formula	cell volume (experimental)
K3Na8FeH12S6N2O36 (R-3, hexagonal axes, Z = 3, diffraction)	2570 Å³, or 12.60 Å³ per atom
YbAgBi (P63mc, Z = 2, powder XRD)	155.6 Å³, or 25.93 Å³ per atom
Pr3SiSe2N3 (R-3, hexagonal axes, 162 atoms per cell, diffraction)	3217 Å³, or 19.86 Å³ per atom
Ba8Si46 (type-I clathrate, Pm-3n, Z = 1, 298 K)	1098 Å³, or 20.34 Å³ per atom
Re2N2ClF9 (Pnma, 56 atoms per cell, diffraction)	947.6 Å³, or 16.92 Å³ per atom
SrAg2Si2 (I4/mmm, 10 atoms per cell)	201.1 Å³, or 20.11 Å³ per atom
Cr3C2 (Pnma, 20 atoms per cell, diffraction)	179.6 Å³, or 8.98 Å³ per atom
Rb2TeCl6 (Fm-3m, 36 atoms per cell, diffraction)	1068 Å³, or 29.66 Å³ per atom
FeTe (P4/nmm, Z = 2, 295 K, powder X-ray diffraction)	92.15 Å³, or 23.04 Å³ per atom
KAlSi2O6 (leucite, I41/a, Z = 16, approximate)	2332 Å³, or 14.58 Å³ per atom
LiRh (WC type, P-6m2, 2 atoms per cell)	26.48 Å³, or 13.24 Å³ per atom
NaH8OsC3N2Cl5O2 (P-1, 44 atoms per cell, 100 K, diffraction)	597.3 Å³, or 13.57 Å³ per atom